Calculated properties

r2SCAN+rVV10 gives LaTe₃ (Cmcm) (remark: metallic, and in good metals electrons carry most of the heat) a PBEsol+SOC carrier thermal conductivity LσT at 300 K of 26 W/mK, a B/G of 1.78, a P-wave velocity VP of 3.32 km/s, a shear wave velocity of 1.88 km/s, an average elastic wave velocity vm of 2.09 km/s, a Debye temperature of 196 K and a κph,min of 0.39 W/mK. Experiment gives it a Debye temperature of 180 K (from the low-temperature heat capacity, on a single crystal).